Computed values

formula & symmetry & case & theory & remark & result & experiment \\
\hline
C$_{10}$H$_{5}$BrO$_{3}$ & P$\bar{1}$ & - & r²SCAN+rVV10 & - & field gradient Vzz (Br) 76.7 ×10²¹ V/m²; field gradient's asymmetry (Br) 0.11; quadrupole coupling size (Br) 573 MHz; highest NQR line (Br) 287 MHz & - \\
NbPtGa & P63/mmc & - & r2SCAN meta-GGA & - & bulk modulus 204 GPa & - \\
KNa2BiBr6 & R3 & - & MACE-MPA-0 (machine-learned potential) & - & shear modulus (Hill average) 5.59 GPa; Young's modulus (Hill average) 14.85 GPa; elastic constant C11 22.38 GPa; elastic constant C12 11.53 GPa; elastic constant C13 10.78 GPa; elastic constant C33 19.18 GPa & - \\
Ag$_{3}$PS$_{4}$ (silver thiophosphate) & Pmn2$_{1}$ & Ir substitutional on P (IrP), 1 out of 4 & HSE06 hybrid DFT & - & calculated widest gap near the Fermi level 1.337 eV; calculated gap between filled and empty levels 1.337 eV & undoped Ag3PS4 (Pmn21): optical gap 2.43 eV (at room temperature, by diffuse reflectance) \\
C$_{6}$H$_{6}$BNO$_{4}$ & P2$_{1}$/c & - & r²SCAN+rVV10 & - & mean Bader basin volume (C) 10.9 Å³; mean Bader basin volume (H) 4.6 Å³; mean Bader basin volume (B) 1.9 Å³; mean Bader basin volume (O) 17.1 Å³; mean Bader basin volume (N) 7.3 Å³ & - \\
MgAu$_{2}$HF$_{11}$ & P2$_{1}$/c & - & r²SCAN with spin–orbit coupling & - & valence spin splitting 0.00 meV; valence spin splitting coefficient α 0.00 eV Å; conduction spin splitting 0.00 meV; conduction spin splitting coefficient α 0.00 eV Å & - \\
Fr$_{3}$Ag$_{3}$Bi$_{2}$ & R$\bar{3}$m & - & r²SCAN+rVV10 & - & formation energy -0.3 eV per atom & - \\
TiNbW2Al12 & Pmmm & +1.5% uniaxial strain along [100] & PET-OMAD-S (machine-learned potential) & - & volume 15 Å³ per atom & - \\
In$_{4}$NP$_{2}$Sb & P3m1 & - & PET-MAD-S 1.6 (machine-learned potential) & - & volume 25 Å³ per atom & - \\
rocksalt barium oxide & - & oxygen 1s core state, reference: IrO2, in space group 136 & r2SCAN meta-GGA & - & binding energy from the valence band top 527.19 eV; binding energy shift -2.81 eV; initial state part of the shift -3.95 eV; screening part of the shift 1.14 eV & - \\
W$_{3}$Te$_{4}$Se$_{2}$ & P3m1 & - & r²SCAN shifted to the HSE06 gap with spin–orbit coupling & - & calculated onset above band gap 0.74 eV; onset of direct absorption at 10 per μm 1.64 eV; direct absorption at 589 nm 22 per μm; efficiency of an ideal solar cell 0.5 μm thick by direct absorption 7.6 % & - \\
YSbSe$_{3}$ & P2$_{1}$/m & electron carriers & r²SCAN with spin–orbit coupling & The undoped crystal's own electrons and holes change the coefficient by 10 μV/K or more up to 10¹⁸ per cm³ at 900 K, and the second set's often at heavier doping and lower temperature too. Those values hang on the gap, and on giving electrons and holes the same relaxation time. r2SCAN usually makes a gap too narrow. HSE06 gives these bands a gap of 1.27 eV & Seebeck coefficient at 600 K (doping 1e+18 per cm³) -563 μV/K; Seebeck coefficient at 600 K (doping 1e+19 per cm³) -365 μV/K; Seebeck coefficient at 600 K (doping 1e+20 per cm³) -171 μV/K; Seebeck coefficient at 600 K (doping 1e+21 per cm³) -41 μV/K & - \\
KMn(SeO4)2 & P-1 & - & r2SCAN meta-GGA & - & bulk over shear modulus 1.49; longitudinal sound speed 4.16 km/s; transverse sound speed 2.48 km/s; mean sound speed 2.74 km/s; Debye temperature 333 K; minimum lattice thermal conductivity 0.84 W/(m K) & - \\
Ti$_{3}$Nb$_{2}$Ga & P$\bar{3}$m1 & - & r2SCAN meta-GGA & - & mean Bader basin volume (Ti) 12.3 Å³; mean Bader basin volume (Nb) 21.9 Å³; mean Bader basin volume (Ga) 20.9 Å³ & - \\
quadruple perovskite strontium copper titanate & - & - & r²SCAN+U & - & electrons per atom (filled shells, Cu 3d) 9.2; band centre from the valence band top (filled shells, Cu 3d) -3.32 eV; electrons per atom (filled shells, Ti 3d) 1.9; band centre from the valence band top (filled shells, Ti 3d) -3.48 eV; electrons per atom (filled shells, O 2p) 5.0; band centre from the valence band top (filled shells, O 2p) -2.71 eV & - \\
ferroelectric tin thiohypodiphosphate & - & electron carriers & HSE06 with spin–orbit coupling & - & Seebeck coefficient at 300 K (doping 1e+18 per cm³) -535 μV/K; Seebeck coefficient at 300 K (doping 1e+19 per cm³) -338 μV/K; Seebeck coefficient at 300 K (doping 1e+20 per cm³) -148 μV/K; Seebeck coefficient at 300 K (doping 1e+21 per cm³) -30 μV/K & - \\
PtGe$_{3}$O$_{8}$ & P$\bar{4}$2$_{1}$m & - & an optimally tuned hybrid with spin-orbit coupling & - & calculated band gap 3.3 eV & - \\
Sr3CaN2I2 & Cm & - & r²SCAN+rVV10 shifted to the HSE06 gap & - & refractive index at long wavelengths 2.22; electronic permittivity 4.91; refractive index at 589 nm 2.34; birefringence at long wavelengths 0.057; birefringence at 589 nm 0.068; Abbe number 12 & - \\
β-Ag2Te & P21/c & - & HSE06 with spin–orbit coupling & - & undoped carriers of each sign (300 K) 2.3e+18 per cm³; undoped carriers of each sign (600 K) 8.7e+18 per cm³; undoped carriers of each sign (900 K) 1.9e+19 per cm³ & - \\
UCs2S4 & I4/mmm & - & HSE06 hybrid DFT & - & calculated least direct gap 1.40 eV; calculated band gap with spin-orbit coupling 1.01 eV; calculated least direct gap with spin-orbit coupling 1.01 eV & - \\
Ag$_{2}$Ga$_{2}$SeS$_{3}$ & C2 & Mg substitutional on Ga (MgGa), optimal growth conditions for forming the defect & r²SCAN with HSE06 band edges & - & formation energy with Fermi level in mid gap 0.40 eV & - \\
wilkmanite (trinickel tetraselenide) & C2/m & - & r2SCAN meta-GGA & - & mean Bader basin volume (Ni) 10.7 Å³; mean Bader basin volume (Se) 21.7 Å³ & - \\
Sr$_{3}$Al$_{2}$SnGe & Imm2 & - & r2SCAN meta-GGA & - & volume 30 Å³ per atom & - \\
Y$_{3}$Rh$_{9}$Sn$_{3}$Si$_{2}$ & P$\bar{6}$2m & - & r²SCAN with spin–orbit coupling & The undoped crystal's own electrons and holes change the coefficient by 10 μV/K or more up to 10²¹ per cm³ at 300 K, up to 10²¹ at 600 K and up to 10²¹ at 900 K, and the second set's often at heavier doping and lower temperature too. Those values, of which some even have their sign reversed, hang on the overlap, and on giving electrons and holes the same relaxation time. HSE06 gives these bands no gap & undoped conductivity over relaxation time (a, 300 K) 32 ×10¹⁸ per Ω m s; undoped conductivity over relaxation time (a, 600 K) 37 ×10¹⁸ per Ω m s; undoped conductivity over relaxation time (a, 900 K) 43 ×10¹⁸ per Ω m s; undoped conductivity over relaxation time (c, 300 K) 270 ×10¹⁸ per Ω m s; undoped conductivity over relaxation time (c, 600 K) 280 ×10¹⁸ per Ω m s; undoped conductivity over relaxation time (c, 900 K) 290 ×10¹⁸ per Ω m s & - \\
Zr$_{0.36}$Hf$_{0.35}$Ta$_{0.29}$O$_{2.145}$ glass & - & - & r²SCAN with HSE06's shift & a learned potential made the glass & calculated Tauc gap 4.890 eV; refractive index at 633 nm 2.174 & - \\
Pd$_{3}$Cd & P6$_{3}$/mmc & - & PBEsol+DMFT & - & largest lasting moment of a d shell in the paramagnet 0.031 μB; largest instantaneous moment of a d shell 0.534 μB; mass enhancement of the quasiparticles 1.046 & - \\
CaBe(PO$_{4}$)F & P2$_{1}$/c & - & r2SCAN meta-GGA & - & vibrational free energy (50 K) 94 meV/atom; vibrational free energy (100 K) 93 meV/atom; vibrational free energy (200 K) 86 meV/atom; vibrational free energy (298 K) 74 meV/atom; vibrational free energy (600 K) 6 meV/atom; vibrational free energy (1000 K) -136 meV/atom & - \\
Co2FeGe & P4/mmm & - & r2SCAN meta-GGA & - & mean Bader basin volume (Co) 11.4 Å³; mean Bader basin volume (Fe) 10.6 Å³; mean Bader basin volume (Ge) 13.3 Å³ & - \\
Cu$_{3}$InSe$_{4}$ & I$\bar{4}$2m & - & r2SCAN meta-GGA & - & elastic constant (C11) 81.3 GPa; elastic constant (C12) 64.4 GPa; elastic constant (C13) 62.6 GPa; elastic constant (C33) 78.5 GPa; elastic constant (C44) 24.1 GPa; elastic constant (C66) 28.7 GPa & - \\
Na2PdCl6 & R-3 & - & vdW-DF-cx & - & electron effective mass 1.49 electron masses & - \\
LuK3P2 & Ibam & - & r²SCAN+rVV10 & - & mean Bader basin volume (K) 25.5 Å³; mean Bader basin volume (Lu) 17.1 Å³; mean Bader basin volume (P) 50.8 Å³ & - \\
Ti$_{5}$Ge$_{2}$Bi & I4/mcm & - & r2SCAN meta-GGA & - & volume 17 Å³ per atom & - \\